Calculated properties

According to r2SCAN+rVV10, PbInClF2 (P21/m) has a volume of 22.9 Å³/atom. At the rev-vdW-DF2 level, Ga2TeSe (P63mc) shows a volume of 27.9 Å³/atom. According to HSE06+D3(BJ), C$_{16}$H$_{8}$N$_{2}$ (P$\bar{1}$, no. 2) (external pressure of 1 GPa) has a volume of 9.5 Å³/atom. As measured, C16H8N2 (P-1) at ambient pressure has a volume of 10.38 Å³/atom (103 K, diffraction). At the r2SCAN-L level, Ga2Se2Te (I41md) (-1% uniaxial strain along [001]) shows a volume of 28.8 Å³/atom. When unstrained Ga2Se2Te (I41md) is measured, the volume is 28.26 Å³/atom (diffraction).